First-principles data

* magnesium antimonate (P-421m), in the MgBi2O6 lattice: HSE computed smallest direct gap 1.204 eV; vs experiment: unstrained MgSb2O6 (P42/mnm): optical gap = 4.05 eV (the middle of three measurements from 3.86 to 4.3 eV, at an unstated temperature)
* AgBi2US6 (R3): r2SCAN+rVV10 nearest neighbours (Ag–S) 2.59 Å, nearest neighbours (U–S) 2.61 Å, nearest neighbours (Bi–S) 2.79 Å
* NbW3Mo2 (Imma): PET-OMat-S (machine-learned potential) energy of formation -0.1 eV/atom
* Cs3In2PuBr9 (C2/m): r2SCAN+rVV10 sizes of spin moments (with spin-orbit coupling, Pu) 4.64 μB
* BaCuAs (P213): HSE12+SOC computed widest gap near the Fermi level 1.588 eV, computed gap between filled and empty levels 1.588 eV
* As8Te9 (R-3m): r2SCAN+rVV10 plasmonic quality −ε1/ε2 at 633 nm 0.31, sunlight absorbed by an opaque piece 26 %, daylight through a 10 nm film 6 %, width of hyperbolic range 0.00 eV, mean interband ε2 from 800 to 2500 nm 62
* C10H20CdN10O10 (P-1): r2SCAN+rVV10 volume 9 Å³/atom
* Zr2GeTiO8 (I-4): GGA-PBEsol lowest optical phonon at the zone centre (negative if imaginary) 149.8 cm⁻¹, mean lattice thermal conductivity at 300 K 5.425 W/(m K), lattice thermal conductivity across the c axis at 300 K 6.140 W/(m K), mean lattice thermal conductivity at 300 K with a single isotope of each element 5.449 W/(m K)
* Co3CuSb12 (R-3): r²SCAN mean Bader charge (Co) -0.22 e, mean Bader charge (Cu) -0.09 e, mean Bader charge (Sb) 0.06 e
* CaIr2Zn2B (P4/mmm): r²SCAN interband ε2 (3 eV) 12, interband ε2 (5 eV) 7.4
* Y3Fe4CmO12 (Pm): r2SCAN+U shifted to the HSE06 gap refractive index at long wavelengths 2.19, electronic permittivity 4.81, refractive index at 589 nm 2.27, birefringence at long wavelengths 0.042, birefringence at 589 nm 0.049, Abbe number 20
* Cd6ZnTe7 (R3m): PET-OMat-S (machine-learned potential) (remark: without LO-TO splitting) top optical phonon 171 cm-1
* Y3ZrSb5 (P63/mcm): r2SCAN+rVV10 states at Fermi level with spin-orbit coupling 0.36 per eV per atom
* zircon-type scandium orthoarsenate (I41/amd), absolute temperature 300 K: r²SCAN frequency below which heat is carried in 100 nm grains (50%) 128 cm-1, frequency below which heat is carried in 100 nm grains (90%) 290 cm-1
* B8 aluminum monophosphide, point defect Si_{P}, 1 of 24 replaced: r²SCAN substitution energy 2.1 eV
* WN (0001)/ScAlN2 (100) [wurtzite (11-20)] junction: r2SCAN+rVV10 (remark: this method failed a lab check: work of separation) work of separation 3.91 J/m²
* Ba2CaPd3Bi4 (P-4m2), point defect v_{Pd}^0 (5-fold site), 30-atom cell, chemical potentials of the pure elements: r²SCAN defect formation energy 0.9 eV
* MnP-type zirconium monotelluride: r²SCAN nearest neighbours (Zr–Te) 2.88 Å
* (10-10) Zr3CoAl3Sn2 surface (P-62m), thickness t = 18.1 Å: HSE work function 3.7 eV
* LaMn4S8 (R-3m): HSE computed gap of one spin 1.58 eV
* HgCd4Te5 (R3m): HSE06 + spin-orbit coupling undoped Seebeck coefficient (600 K) -468 μV/K, undoped Seebeck coefficient (900 K) -326 μV/K
* BT4 (Pmmn), point defect Al_{Ti}, reduced coordinates (0.25, 0.54, 0.69), position 4e: r2SCAN with HSE06 band edges (remark: further charges may be stable) emission width at 300 K (electron capture at charge 0) 0.75 eV
* amorphous Sn75W15In10 oxide: r2SCAN+rVV10 (remark: a learned potential made the glass; this method failed its lab check; its conductivities tend to be low) Allen-Feldman thermal conductivity (100 K) 0.403 W/(m K), Allen-Feldman thermal conductivity (150 K) 0.538 W/(m K), Allen-Feldman thermal conductivity (200 K) 0.633 W/(m K), Allen-Feldman thermal conductivity (250 K) 0.700 W/(m K), Allen-Feldman thermal conductivity (400 K) 0.807 W/(m K), Allen-Feldman thermal conductivity (500 K) 0.840 W/(m K)
* YbYV2O8 (I-4m2): HSE computed band gap 4.5 eV
* NbFeRu2 (Fm-3m): r²SCAN unscreened plasma energy of free electrons 4.05 eV, lowest plasmon 10.17 eV, sunlight absorbed by an opaque piece 41 %, daylight through a 10 nm film 15 %, mean interband ε2 from 800 to 2500 nm 37
* dicalcium magnesium disilicate (P-421m), point defect Au_{Mg}, 1 of 4 replaced: PBEsol+D3(BJ) net spin moment of the cell 1 μB, largest spin moment on one atom 0.460 μB
* LiSrAs (Pnma), conduction-band electrons: HSE06 + spin-orbit coupling Seebeck coefficient at 300 K (doping 1e+18 per cm³) -440 μV/K, Seebeck coefficient at 300 K (doping 1e+19 per cm³) -249 μV/K, Seebeck coefficient at 300 K (doping 1e+20 per cm³) -116 μV/K, Seebeck coefficient at 300 K (doping 1e+21 per cm³) -45 μV/K
* zinc-blende GeSi (F-43m), Gd on Si's site: r2SCAN with HSE06 band edges emission width at 300 K (hole capture at charge -1) 0.28 eV
* Nb6Cr5Ni (Immm): GGA-PBEsol volume 14 Å³/atom
* Cs3Zn(NO3)I4 (Pnma): HSE computed least direct gap 4.47 eV, computed band gap with spin-orbit coupling 4.18 eV, computed least direct gap with spin-orbit coupling 4.18 eV
* BaGa2Ge2O8 (P21/c), point defect N_{O}, Wyckoff site 4e at 0.01, 0.08, 0.3, growth conditions giving the lowest defect formation energy: r2SCAN with HSE06 band edges formation energy with Fermi level at valence band top (charge +2) 0.45 eV, formation energy with Fermi level at valence band top (charge 0) 2.80 eV, formation energy with Fermi level at valence band top (charge -1) 6.01 eV
* BiAlTe (Pnma): optB88-vdW energy of formation -0.3 eV/atom